formula, space group, experiment, functional, remark, result
BaMgCoN2, C2/m, -, Boltzmann equation in r²SCAN, without scattering by spins, "max/min LTC anisotropy at 300 K (DFT-r2SCAN + BTE) 1.70; 300 K lattice thermal conductivity (LTC) in the lowest-κ direction from r2SCAN Boltzmann transport calculations 3.40 W m⁻¹ K⁻¹; Tr(κL)/3 (r2SCAN, T = 300 K) 4.62 W m⁻¹ K⁻¹"
Ge2 Te3, "P3̄1m, no. 162", -, Boltzmann equation in r²SCAN+rVV10, without scattering by electrons, max/min LTC anisotropy at 300 K (DFT-r2SCAN + BTE) 2.53; 300 K lattice thermal conductivity (LTC) in the lowest-κ direction from r2SCAN Boltzmann transport calculations 0.95 W m⁻¹ K⁻¹; average lattice thermal conductivity at 300 K for a grain size of 20 nm (r2SCAN+rVV10) 0.855 W m⁻¹ K⁻¹
ordered Mg₀.₂₅Hg₀.₂₅Cd₀.₅S, "I4̄2m, no. 121", -, Boltzmann equation in r²SCAN, -, "max/min LTC anisotropy at 300 K (DFT-r2SCAN + BTE) 1.27; 300 K lattice thermal conductivity (LTC) in the lowest-κ direction from r2SCAN Boltzmann transport calculations 1.97 W m⁻¹ K⁻¹; mean fractional phonon linewidth ⟨Γ/ω⟩ at T = 300 K from r²SCAN 1.9 %; lattice thermal conductivity (κxx + κyy + κzz)/3 at 300 K (r2SCAN, BTE) 2.33 W m⁻¹ K⁻¹"
Cd5 Hg1 O6, "C2/m, no. 12", -, Boltzmann equation in r²SCAN, without scattering by electrons, "max/min LTC anisotropy at 300 K (DFT-r2SCAN + BTE) 1.07; 300 K lattice thermal conductivity (LTC) in the lowest-κ direction from r2SCAN Boltzmann transport calculations 3.92 W m⁻¹ K⁻¹; Tr(κL)/3 (r2SCAN, T = 300 K) 4.03 W m⁻¹ K⁻¹"
chalcopyrite zinc silicon diarsenide, -, thermal conductivity 14 W/(m K) (300 K), Boltzmann equation in r²SCAN, -, "max/min LTC anisotropy at 300 K (DFT-r2SCAN + BTE) 1.08; 300 K lattice thermal conductivity (LTC) in the lowest-κ direction from r2SCAN Boltzmann transport calculations 20.90 W m⁻¹ K⁻¹; mean fractional phonon linewidth ⟨Γ/ω⟩ at T = 300 K from r²SCAN 0.5 %; lattice thermal conductivity (κxx + κyy + κzz)/3 at 300 K (r2SCAN, BTE) 22.01 W m⁻¹ K⁻¹"
C1 Hf3 Pd1, "Cmcm, no. 63", -, Boltzmann equation in r²SCAN, "without scattering by electrons; metallic, and in good metals electrons carry most of the heat; the lattice part leaves out scattering by electrons, so may be too high", "max/min LTC anisotropy at 300 K (DFT-r2SCAN + BTE) 2.18; 300 K lattice thermal conductivity (LTC) in the lowest-κ direction from r2SCAN Boltzmann transport calculations 4.72 W m⁻¹ K⁻¹; lattice thermal conductivity (κxx + κyy + κzz)/3 at 300 K (r2SCAN, BTE) 7.61 W m⁻¹ K⁻¹"